Simulation summary

| Formula | Space group | Case | Method | Remark | Result | experimental value |
|---|---|---|---|---|---|---|
| TiPtSi | P21/m | - | r²SCAN | - | plasma frequency 1.66 eV; rms Fermi velocity 2.02 ×10⁵ m/s; resistivity times mean free path 39.8 ×10⁻¹⁶ Ω m²; lowest plasma frequency 1.12 eV; highest plasma frequency 2.30 eV; resistivity times mean free path along best axis 23.2 ×10⁻¹⁶ Ω m² | - |
| hexagonal Zn2InN | P6_3/mmc | - | GGA-PBEsol | - | density of states within about 0.2 eV of the Fermi level 0.377 states/eV per atom | - |
| orthorhombic CuPtPSe2 | Cmc2_1 | - | r²SCAN | - | bulk modulus 114 GPa | - |
| galena (lead(II) sulfide) | Fm-3m | XPS S 2p signal, reference: 2H-TaS2, in space group 194 | r²SCAN | - | binding energy from the valence band top 160.84 eV; binding energy shift 0.03 eV; initial state part of the shift 0.06 eV; screening part of the shift -0.03 eV | - |
| trigonal Cu2ScGaO4 | P-3m1 | hydrogen interstitial defect | r²SCAN with HSE06 band edges | - | transition level above valence band (0/-1) 2.25 eV; transition level below conduction band (0/-1) 0.27 eV | - |
| orthorhombic Mn4FeCoNi2 | Pmmm | 1 + 1 superlattice | GGA-PBEsol | doubtful | density of states within about 0.4 eV of the Fermi level 1.389 states/eV per atom; spin polarisation near the Fermi level 24.14 %; largest spin moment on one atom 1.136 μB | - |
| tetragonal Hg3BeTe4 | I-42m | - | HSE06 + SOC | - | undoped Seebeck coefficient (300 K) -752 μV/K; undoped Seebeck coefficient (600 K) -376 μV/K; undoped Seebeck coefficient (900 K) -246 μV/K | - |
| Fd-3m Si(110) on Pna21 MgSiN2(010) | - | - | r²SCAN+rVV10 | - | work of separation 2.39 J/m²; shortest distance across 1.76 Å; interface dipole 1.69 eV | - |
| YCoB4 | I4/mmm | - | r²SCAN | - | absorption of a small sphere in water (400 to 700 nm) 16 μm²/μm³; absorption of a small sphere in water (700 to 1350 nm) 4.1 μm²/μm³ | - |
| monoclinic Sr2UHfN4 | P2/m | - | r²SCAN | - | net magnetic moment 0.00 μB per atom | - |
| tetragonal CuIn2S4 | I-4 | at 300 K | r²SCAN | - | frequency below which heat is carried in 100 nm grains (50%) 42 cm-1; frequency below which heat is carried in 100 nm grains (90%) 75 cm-1 | - |
| film of Hf3Te2 (001) on TiO2 (100) [P4_2/mnm] | - | - | r²SCAN+rVV10 | - | shortest distance across 3.07 Å; interface dipole -1.38 eV | - |
| rhombohedral Mg2CoWO6 | R3 | - | r²SCAN+U shifted to the HSE06 gap | - | refractive index at long wavelengths 2.11; electronic permittivity 4.44; refractive index at 589 nm 2.19; birefringence at long wavelengths 0.026; birefringence at 589 nm 0.027; Abbe number 18 | - |
| Sc4AgCu2Al | R-3m | - | GGA-PBEsol | - | density of states within about 0.4 eV of the Fermi level 0.832 states/eV per atom | - |
| rhombohedral gallium(II) sulfide | R-3m | fluorine dopant on a sulfur site | HSE06 | further charges may be stable | transition level above valence band (+1/-1) 1.33 eV; transition level below conduction band (+1/-1) 1.09 eV | - |
| monoclinic TlAsSe2 | P2_1/c | - | PBE0 | it relaxed far from the starting structure | calculated band gap 2.43 eV | - |
| trigonal In2Al4P3Sb3 | P3m1 | - | HISS+SOC | - | calculated band gap 0.25 eV | - |
| monoclinic Mo2Rh5Pt5 | C2/m | - | r²SCAN | - | states at the Fermi level 0.74 per eV per atom | - |
| orthorhombic Sr3WN4 | Pmn2_1 | oxygen dopant on a nitrogen site, site 4b at 0.2 0.69 0.55, in the growth that favours it most | r²SCAN with HSE06 band edges | - | formation energy with Fermi level at valence band top (charge +1) -0.73 eV; formation energy with Fermi level at valence band top (charge -1) 4.50 eV | - |
| monoclinic KMnPaO5 | C2/c | - | r²SCAN+U | - | effective density of valence states at 300 K 4.1e+19 per cm³; distance to the next valence band of its spin 0.54 eV; distance to the valence top of the other spin 1.41 eV | - |
| monoclinic Sr3Ga2Al | P2_1/c | - | r²SCAN | - | field gradient Vzz (Al) 1.57 ×10²¹ V/m²; field gradient's asymmetry (Al) 0.45; quadrupole coupling size (Al) 5.55 MHz; highest NQR line (Al) 1.61 MHz | - |
| orthorhombic PuNi2GeH | Cmcm | - | r²SCAN | - | mean Bader charge (Pu) 1.40 e; mean Bader charge (Ni) -0.29 e; mean Bader charge (Ge) -0.38 e; mean Bader charge (H) -0.43 e | - |
| trigonal Mg2CdZn3Te6 | P3m1 | +1.6% biaxial strain in the (0001) plane | ωB97X | - | calculated smallest direct gap 6.034 eV | - |
| hexagonal ScCo2C | P6_222 | - | r²SCAN | - | elastic constant (C11) 322 GPa; elastic constant (C12) 139 GPa; elastic constant (C13) 123 GPa; elastic constant (C33) 288 GPa; elastic constant (C44) 42.5 GPa | - |
| non-crystalline Si20S53Te27 | - | - | r²SCAN+rVV10 | a learned potential made the glass | mean Born charge (S) -1.25 e; mean Born charge (Si) 2.55 e; mean Born charge (Te) 0.57 e | - |
| L12 CrPt3 | - | - | BEEF-vdW | - | spin moment of Cr 3.10 μB; spin moment of Pt 0.00 μB | ordered moment = 2.88 μB (for Cr, polarized neutron diffraction), ordered moment = 0.27 μB (Cu3Au type, for Pt, ordered state) |
| tetragonal ScRhPtSn | I-4m2 | +3% biaxial strain in the (110) plane | vdW-DF-cx | - | calculated band gap 0.00 eV | - |
| C8H12NNaO10 | P-1 | - | r²SCAN+rVV10 | - | gap slope with pressure -29.4 meV/GPa; calculated gap slope with log volume 0.60 eV; calculated least direct gap slope with log volume -0.02 eV; hydrostatic bulk modulus 20.5 GPa | - |
| orthorhombic Ca2PtO4 | Cmmm | - | r²SCAN | - | lowest optical phonon at the zone centre (negative if imaginary) 120.4 cm⁻¹ | - |
| CsTi24O6N21 | C2/m | - | r²SCAN | - | density 4.88 g/cm³; energy above competing phases 60 meV/atom; cohesive energy 6.55 eV/atom; states at Fermi level 0.31 per eV per atom | - |
| (0 1 0)-oriented orthorhombic V5B6 surface | Cmmm | - | r²SCAN+rVV10 | - | surface energy 4.26 J/m² | - |
| tetragonal LaCoBN | P4/nmm | - | MACE-MPA-0 (machine-learned potential) | - | formation energy -1.00 eV per atom | - |